With DFT-PBEsol, we obtain for Ti2Mo [C2/m] a ΔEf of -0.11 eV atom⁻¹.
Calculations on ordered TiSe₀.₅S₀.₅ [Imma] with DFT-PBEsol yield a ΔEf of -1.29 eV atom⁻¹.
With DFT-r2SCAN, we obtain for Ir₂Ca₃As₄ [C2/m] a ΔEf of -0.88 eV atom⁻¹.
Calculations on Al₃Sc₄ [P6/mmm] with DFT-PBEsol yield a ΔEf of -0.33 eV atom⁻¹.
With DFT-r2SCAN, we obtain for GeTaO₄ [Pmmn] a ΔEf of -2.44 eV atom⁻¹.
With BEEF-vdW, we obtain for EuSe2 [I4/mcm] a ΔEf of -1.36 eV atom⁻¹.
With DFT-r2SCAN, we obtain for Ga₂Au₃Pd [C2/m] a ΔEf of -0.23 eV atom⁻¹.
With DFT-r2SCAN, we obtain for Pd₆Ni₂V [C2/m] a ΔEf of -0.10 eV atom⁻¹.
With r2SCAN+rVV10, we obtain for Rb6Ta4S25 [C2/c] a ΔEf of -0.93 eV atom⁻¹.
With r2SCAN+rVV10, we obtain for C22H12N2 [P21/c] a ΔEf of 0.16 eV atom⁻¹.
Calculations on InOF-1 (C₁₆H₈In₂O₁₀) with r2SCAN+rVV10 yield a ΔEf of -0.63 eV atom⁻¹.
With DFT-r2SCAN, we obtain for Zr5Bi2 [C2/c] a ΔEf of -0.27 eV atom⁻¹.
Calculations on SnSc₃ [Pm3̄m] with MACE-MPA-0 (machine-learned potential) yield a ΔEf of -0.43 eV atom⁻¹.
With DFT-r2SCAN, we obtain for SnGaSr [P6₃/mmc] a ΔEf of -0.64 eV atom⁻¹.
With DFT-r2SCAN, we obtain for Pt₇Sr₂ [R3̄m] a ΔEf of -0.73 eV atom⁻¹.
With DFT-PBEsol, we obtain for NbAl [I41/amd] a ΔEf of -0.20 eV atom⁻¹.
Calculations on La2Zn3Al5 [P-4m2] with DFT-r2SCAN yield a ΔEf of -0.46 eV atom⁻¹.
Calculations on Sb₄Se₃ [R3̄m] with r2SCAN+rVV10 yield a ΔEf of -0.19 eV atom⁻¹.
With r2SCAN+rVV10, we obtain for MgAl2Se4 [I-4] a ΔEf of -1.15 eV atom⁻¹.
With DFT-r2SCAN, we obtain for In₅Li₂ [P4/mbm] a ΔEf of -0.21 eV atom⁻¹.
Calculations on AuLuSrSe₃ [P2₁/m] with r2SCAN+rVV10 yield a ΔEf of -1.65 eV atom⁻¹.
With DFT-r2SCAN, we obtain for VZr₂C₃ [Immm] a ΔEf of -0.70 eV atom⁻¹.
With DFT-r2SCAN, we obtain for ZnNi₅Mg₂B₂ [P4/mbm] a ΔEf of -0.33 eV atom⁻¹.
Calculations on demicheleite-(Br) (bismuth sulfobromide) [Pnma] with r2SCAN+rVV10, corrected for spin-orbit coupling yield a ΔEf of -0.55 eV atom⁻¹. In experiments on it, the formation enthalpy is -168 kJ/mol (at 298 K, from decomposition pressures).